Calculated properties

[r²SCAN] alpha-ThSi2-type LaSi2: formation energy = -0.70 eV per atom [measured: formation enthalpy -44.4 kcal/mol (298 K)]
[r²SCAN] trigonal AgCd2GaO4 in P-3m1, trigonal: formation energy = -1.14 eV per atom
[r²SCAN] LaY2Ga in P4/mmm: formation energy = -0.24 eV per atom
[r²SCAN] α-NaOH in Cmcm, orthorhombic: formation energy = -1.42 eV per atom [measured: formation enthalpy -426.6 kJ/mol (α, 298 K)]
[GGA-PBE] hexagonal AlMoC2 in P-6m2, hexagonal: formation energy = 0.17 eV per atom
[r²SCAN] tetragonal ZrCu2Ge2 in I4/mmm, tetragonal: formation energy = -0.32 eV per atom
[r²SCAN] L12 AgPd3 (remark: doubtful: it includes the strain energy of another functional's geometry): formation energy = -0.03 eV per atom
[r²SCAN] hexagonal ThCuSi in P6_3/mmc, hexagonal: formation energy = -0.68 eV per atom
[GGA-PBEsol] LaRuSi in P63/mmc: formation energy = -0.62 eV per atom
[r2SCAN+rVV10] PdIBr in P21/c: formation energy = -0.34 eV per atom
[LDA] cubic CaCl2 in Fm-3m, cubic: formation energy = -2.61 eV per atom [measured: CaCl2 (Pnnm): formation enthalpy -795.7 kJ/mol, or -2.749 eV/atom (298 K, experimental value from the JANAF tables)]
[PET-OMat-S (machine-learned potential)] orthorhombic Al4PN2As in Amm2, orthorhombic: formation energy = -0.68 eV per atom
[r²SCAN] rhombohedral WMoB6 in R3m, rhombohedral: formation energy = -0.33 eV per atom
[r2SCAN+rVV10] Na2Be3Al2F14 in P1: formation energy = -3.58 eV per atom
[GGA-PBE] orthorhombic K2Mn2FeS4 in Ccce, orthorhombic: formation energy = -0.86 eV per atom
[r2SCAN+rVV10] monoclinic Cs2RbYBr6 in P2_1/c, monoclinic: formation energy = -2.12 eV per atom
[r²SCAN] monoclinic Ge3VO7(OH) in Pm, monoclinic: formation energy = -1.84 eV per atom
[r2SCAN+U] monoclinic Cs3Fe2O3F3 in Cm, monoclinic: formation energy = -2.25 eV per atom
[r²SCAN] orthorhombic ScMgNi2H6 in Amm2, orthorhombic: formation energy = -0.34 eV per atom
[GGA-PBEsol] tetragonal Pt2CuAg in P4/mmm, tetragonal: formation energy = 0.02 eV per atom
[r²SCAN] hexagonal Mg2AgAu4Pb in P6_3/mmc, hexagonal: formation energy = -0.31 eV per atom
[GGA-PBEsol] orthorhombic KNb3O7 in Pmmm, orthorhombic: formation energy = -2.58 eV per atom
[HSE] orthorhombic BaSrPb in Pnma, orthorhombic: formation energy = -0.69 eV per atom
[r2SCAN+rVV10] trigonal Mn2TiS6 in P-3m1, trigonal: formation energy = -1.04 eV per atom
[r²SCAN] tetragonal ScCrSi in P4/nmm, tetragonal: formation energy = -0.59 eV per atom
[GGA-PBE] hexagonal RuIr2Zn in P6_3/mmc, hexagonal, ISPIN = 1: formation energy = -0.08 eV per atom
[r2SCAN+rVV10] tetragonal AgHg2AsBr2 in I-42d, tetragonal: formation energy = -0.30 eV per atom
[GGA-PBE] tetragonal NaLaRu2O6 in I-42m, tetragonal: formation energy = -1.66 eV per atom
[GGA-PBE] MoOsB4 in P-6m2: formation energy = -0.30 eV per atom
[r²SCAN] orthorhombic BaBiAuO2 in Cmcm, orthorhombic: formation energy = -1.51 eV per atom
[r²SCAN] trigonal RbAs in P3_121, trigonal: formation energy = -0.51 eV per atom
[r2SCAN+rVV10] cubic Na2O2 in Pa-3, cubic: formation energy = -1.16 eV per atom [measured: Na2O2 (hexagonal, P-62m): formation enthalpy -513.2 kJ/mol (298 K)]